Calculated properties

Formula; Symmetry; measured; Functional; Result
tetragonal Ti5Si4; P41212; formation enthalpy = -683 kJ/mol (mass spectrometry); DFT (PBEsol); ΔE_f -0.87 eV per atom
triclinic CePdCl6; P-1; -; r2SCAN+rVV10; "in-plane electron mass 4.5 m_e; electron DOS effective mass 9.3 m_e; effective conduction band density of states (300 K) 7.1e+20 cm⁻³; energy difference between the first and second conduction bands 0.01 eV; hole effective mass 5.5 m_e; hole effective mass parallel to the layers 8.2 m_e"